DFT results

* pyrite-type GeN2, uniaxial [111] strain of -1%: DFT-HSE06 cell volume per atom 8.4 Å³/atom
* K2NiF4-type Ba2ZrS4: optB88-vdW cell volume per atom 27.9 Å³/atom
* TlCeNiSe3 (P2_1/m, No. 11): r2SCAN+rVV10 cell volume per atom 27.8 Å³/atom
* LiSr2NTe (P4/mmm, No. 123): DFT-PBEsol cell volume per atom 23.0 Å³/atom
* YAuIn (P-62m, No. 189): DFT-r2SCAN cell volume per atom 22.8 Å³/atom [experiment: volume 22.24 Å³/atom (diffraction)]
* PbWO4-III: DFT-r2SCAN cell volume per atom 14.1 Å³/atom [experiment: PbWO4 (I41/a): volume 14.87 Å³/atom (1 K, diffraction)]
* CsIrSe2 (P-3m1, No. 164): DFT-PBEsol cell volume per atom 25.1 Å³/atom
* La6Ni6P17 (I-43m): DFT-r2SCAN cell volume per atom 18.3 Å³/atom
* layered perovskite Rb2MgF4: DFT-PBEsol cell volume per atom 16.1 Å³/atom
* Cs2PoI6 (I4/m): BLYP+D3 (remark: doubtful) cell volume per atom 50.4 Å³/atom [experiment: Cs2PoI6 (Fm-3m): volume 45.52 Å³/atom (diffraction)]
* Zr2Sn (I4/mmm, No. 139): PET-MAD-S 1.6 (machine-learned potential) cell volume per atom 22.5 Å³/atom
* In3NbS6 (I-4m2, No. 119): r2SCAN+rVV10 cell volume per atom 23.1 Å³/atom
* Mo2Co5Ir (Amm2, No. 38): SevenNet-l3i5 (machine-learned potential) cell volume per atom 12.3 Å³/atom
* TaNb3C2As2 (P3m1, No. 156): DFT-PBEsol cell volume per atom 14.0 Å³/atom
* Ba4P (Fdd2): r2SCAN+rVV10 cell volume per atom 53.7 Å³/atom
* Cs3NaV2Br9 (C2/m, No. 12): r2SCAN+U+rVV10 cell volume per atom 31.0 Å³/atom
* HfTa3Pd2Sb6 (Fmm2, No. 42): DFT-HSE06 cell volume per atom 20.6 Å³/atom
* Ba5SrPd (Immm, No. 71): DFT-r2SCAN cell volume per atom 57.2 Å³/atom
* RaGeAs2 (I-42d, No. 122): HSE06+D3 cell volume per atom 27.9 Å³/atom
* C7H6BNO2 (P2_1/c, No. 14): r2SCAN+rVV10 cell volume per atom 9.6 Å³/atom
* C4H6O2S2 (P-1, No. 2), at 3 GPa: PET-MAD-S 1.6+D3(BJ) (machine-learned potential) cell volume per atom 9.1 Å³/atom [experiment: C4H6O2S2 (P-1) at ambient pressure: volume 10.92 Å³/atom (153 K, diffraction)]
* Mg2HgZnSe4 (I-42m): DFT-PBEsol cell volume per atom 25.8 Å³/atom
* LaMgAl (P63/mmc): DFT-r2SCAN cell volume per atom 26.3 Å³/atom
* K3NpSb2Te6 (C2/m, No. 12): r2SCAN+rVV10 cell volume per atom 35.7 Å³/atom
* MoAu2 (P6/mmm, No. 191): MACE-MPA-0 (machine-learned potential) cell volume per atom 17.0 Å³/atom
* W6Mo3Cr3C7N5 (P1, No. 1), (001)-plane biaxial strain: -0.5%: DFT-HSE06 cell volume per atom 9.5 Å³/atom
* Ta3V (P2/m, No. 10): DFT-PBEsol cell volume per atom 16.6 Å³/atom
* Ag2Zn2AlGaTe6 (P1): DFT-PBEsol cell volume per atom 29.2 Å³/atom
* SrTi3O7 (P21/m), -2% uniaxial strain along [100]: rigid-ion Morse (force field) cell volume per atom 12.6 Å³/atom
* Na3VO4·3H2O (R3, No. 146): DFT-r2SCAN cell volume per atom 9.3 Å³/atom
* CdZnGe2Bi4 (I-4), -3% biaxial strain in the (001) plane: MACE-MPA-0 (machine-learned potential) cell volume per atom 33.5 Å³/atom
* MoAs (P-6m2, No. 187), uniaxial [0001] strain of -2%: DFT-PBEsol cell volume per atom 15.7 Å³/atom